Computed values

| formula | space group | case | expt. | theory | remark | result |
|---|---|---|---|---|---|---|
| PbHfSiO5 | C2/c | +1.5% biaxial strain in the (100) plane | - | r²SCAN | - | calculated bandgap energy 3.91 eV |
| Sr2MgAg3Al4 | P-4m2 | - | - | r²SCAN | - | electronic density of states at the Fermi level N(E_F) 0.51 per eV per atom |
| CdCeRbTe3 | Cmcm | - | - | r2SCAN+rVV10 | - | convex hull distance ΔE_hull 0.0 meV per atom; atomisation energy per atom 3.63 eV per atom; density 5.41 g/cm³; E_form (SOC) -1.284 eV per atom |
| CrB-type SrSi | - | - | formation enthalpy -103.4 kJ/mol (powder, 298 K, Knudsen effusion mass spectrometry and weight loss) | r2SCAN+rVV10 | - | ΔH_f -0.57 eV per atom |
| AgZn2BO4 | I-42m | - | - | r²SCAN | - | EFG tensor eigenvalue V_zz for Ag 10.8 ×10²¹ V/m²; asymmetry parameter of the electric field gradient at Ag 0.00; EFG tensor eigenvalue V_zz for Zn 4.45 ×10²¹ V/m²; asymmetry parameter of the electric field gradient at Zn 0.00; unsigned quadrupole coupling constant (QCC) of Zn 13.1 MHz; max. NQR freq. (Zn) 3.94 MHz |
| Sc12Cu5Sn | Immm | - | - | r²SCAN | - | μ_0M_s 0.019 T; spin polarization at E_F -4 % |
| PtLa2S | R-3m | at the lattice parameters of La2PtSe | - | rev-vdW-DF2 | - | lowest optical phonon frequency at Γ (imaginary shown as negative) 68.22 cm-1 |
| PdRhLa2 | P4/mmm | - | - | PET-OMat-S (machine-learned potential) | - | average volume per atom 24.0 Å³ per atom |
| Na2TmWO8P | Ibca | - | - | r²SCAN | - | electron density-of-states effective mass 4.8 m0; effective density of states in the conduction band at 300 K 2.7e+20 per cm³; energy distance from the lowest conduction band to the next 0.00 eV; m_h* 11 m0; valence band DOS mass 12 m0; N_v at 300 K 1.1e+21 per cm³ |
| Sc4In3Ga | P4/mmm | - | - | r²SCAN | - | ratio of absorption cross-section to particle volume for a small sphere suspended in water at wavelengths of 400 to 700 nm 14 μm²/μm³; ratio of absorption cross-section to particle volume for a small sphere suspended in water at wavelengths of 700 to 1350 nm 7.2 μm²/μm³ |
| Zr3Y4O12 | P-1 | zirconium interstitial | - | DD-RSH-CAM | - | (0/+) defect level above the top of the valence band 6.05 eV; (−/0) defect level above the top of the valence band 6.21 eV; (2−/−) defect level above the top of the valence band 6.62 eV; (2−/−) defect level below the bottom of the conduction band 0.54 eV |
| Al5GaSr3Ba2 | P-6m2 | - | - | r²SCAN | - | mean Ba Bader volume 32.2 Å^3; mean Sr Bader volume 22.1 Å^3; mean Ga Bader volume 54.5 Å^3; mean Al Bader volume 28.7 Å^3 |
| monolayer MoSi2N4 contacted by NiSi2 (110) | - | - | - | r2SCAN+rVV10 | - | rigid work of separation 0.339 J m⁻²; vertical separation d_z at the interface 3.471 Å; contact work function 4.799 eV; vacuum level (VL) shift due to the added sheet -0.377 eV |
| CuTlRb2GeTe4 | P212121 | temperature: 300 | - | Boltzmann equation in PET-MAD, on a structure that the potential relaxed and DFT didn't | - | MLIP-BTE ⟨κ_lat⟩ at 300 K 0.22 W m⁻¹ K⁻¹; largest principal value of the lattice thermal conductivity tensor at 300 K (machine learning interatomic potential, phonon BTE) 0.23 W m⁻¹ K⁻¹; MLIP-BTE phonon thermal conductivity at 300 K, minimised over all directions 0.19 W m⁻¹ K⁻¹; lattice thermal conductivity anisotropy ratio κ_max/κ_min at 300 K (BTE, machine-learned potential) 1.20; Tr(κ_L)/3 of the isotope-pure crystal at 300 K from the phonon Boltzmann equation with an ML interatomic potential 0.22 W m⁻¹ K⁻¹; average phonon linewidth-to-frequency ratio at 300 K from the Boltzmann transport equation with a machine-learned interatomic potential 7.14 % |
| Au3CuY2Mg2 | I4mm | - | - | PET-MAD-S 1.6 (machine-learned potential) | - | lowest optical phonon frequency at Γ (imaginary shown as negative) 32.18 cm-1 |
| SnMn8Sr8Na7H48 | Cm | - | - | r²SCAN | - | shear modulus G 22 GPa; modulus of elasticity 54 GPa |
| Ti2La2O7 | P21 | - | a = 7.81, b = 5.55, c = 13.02 Å (X-ray diffraction, on the paper's own axes) | HSE06+D3 | - | lattice parameter a 7.711 Å; lattice parameter b 5.489 Å; c-axis lattice parameter 12.901 Å; angle between the a and c axes 98.62 deg |
| NpYK2O6 | Fm-3m | - | - | r²SCAN | - | Np 5f orbital occupancy per atom 3.5; normalized first moment of the occupied Np 5f projected density of states about the VBM -1.93 eV; O 2p orbital occupancy per atom 4.7; normalized first moment of the occupied O 2p projected density of states about the VBM -1.72 eV |
| C54 TiSi2 | Fddd | isolated Zn impurity | - | r²SCAN | it replaces Si | enthalpy of solution at saturation 1.10 eV; ΔV on adding the solute 3.7 Å³ per solute atom |
| Ca2Ni2Ga3 | C2/m | - | - | r²SCAN | - | average QTAIM charge of Ca 1.33 e; average QTAIM charge of Ni -0.79 e; average QTAIM charge of Ga -0.35 e |
| AlAu5 | P4/mmm | - | - | MS1 | - | DOS within ~0.2 eV of E_F 0.288 states/eV per atom |
| Ga2Sr2Ba | Cmc21 | - | - | r2SCAN+rVV10 | - | atomisation energy per atom 2.80 eV per atom; density 3.95 g/cm³ |
| VSc2C2 | C2/c | - | - | PBEsol | - | ΔH_f -0.59 eV per atom |
| GaCu2BTe4 | I-4 | +1% [100] uniaxial strain | - | PBEsol | - | E(ε) − E(0) 0.455 meV per atom; stress along the uniaxial loading direction (positive for tension) 0.617 GPa |